First-principles data

## hexagonal LiBaBi [P-62m], under uniaxial strain of -1% in the [0001] direction
PBE+D3 results
theoretical min. direct gap: 0.432 eV

## brucite (MgH2O2), under uniaxial strain of +1% in the [11-20] direction, other dimensions fixed
HSE06 results
theoretical min. direct gap: 6.339 eV

## rhombohedral GeSiC2 [R3m], under biaxial strain of +3% in the (0001) plane
PBE0@PBE results
theoretical min. direct gap: 3.336 eV

## cubic boron nitride [F-43m]
PBE results
theoretical min. direct gap: 8.745 eV
experiment: BN (hexagonal (h-BN), P63/mmc): smallest direct gap = 6.45 eV (film, doped, 300 K, photocurrent excitation spectroscopy)

## Sn3GeO8 [C2/m], +1% biaxial strain in the (001) plane
PBEsol results
theoretical min. direct gap: 0.756 eV

## tetragonal ScInN2 [P4/mmm], strained +1.8% in shear between [001] and [110]
LDA results
theoretical min. direct gap: 0.950 eV

## tetragonal GaAl2As2Sb [I-4m2]
PBE0@PBE results
theoretical min. direct gap: 2.349 eV

## ScAlN2 [P-4m2]
RPBE results
theoretical min. direct gap: 3.015 eV

## gallium mononitride, under uniaxial strain of -2.4% in the [1-100] direction
GW (G0W0 from PBEsol) results
theoretical min. direct gap: 3.104 eV
experiment: unstrained GaN (wurtzite, P63mc): band gap = 3.42 eV (300 K)

## CuAu-ordered Ga2AsSb, under biaxial strain of -2.4% in the (001) plane
PBE0 results
theoretical min. direct gap: 1.202 eV
experiment: unstrained GaAs0.5Sb0.5 (alloy, F-43m): band gap = 0.81 eV

## common salt, 6 GPa
PBE results
theoretical min. direct gap: 5.718 eV
experiment: NaCl (NaCl structure, Fm-3m) at ambient pressure: band gap = 8.5 eV (approximate value)

## wurtzite SiGe, (0001) plane strained biaxially by +3.6%, remaining dimensions unchanged
GFN1-xTB (tight binding) results
theoretical min. direct gap: 0.474 eV

## monoclinic In3Al5Sb8 [Cm]
B3LYP+D3(BJ) results
theoretical min. direct gap: 1.746 eV

## zinc blende carborundum, 5 GPa
GW (G0W0 from PBE) results
theoretical min. direct gap: 5.657 eV
experiment: SiC (cubic, F-43m) at ambient pressure: smallest direct gap = 6.0 eV (300 K)

## trigonal ScGaN2 [P3m1]
PBE results
theoretical min. direct gap: 2.331 eV

## tetragonal Al3P2As [I-4m2]
B3PW91 results
theoretical min. direct gap: 3.098 eV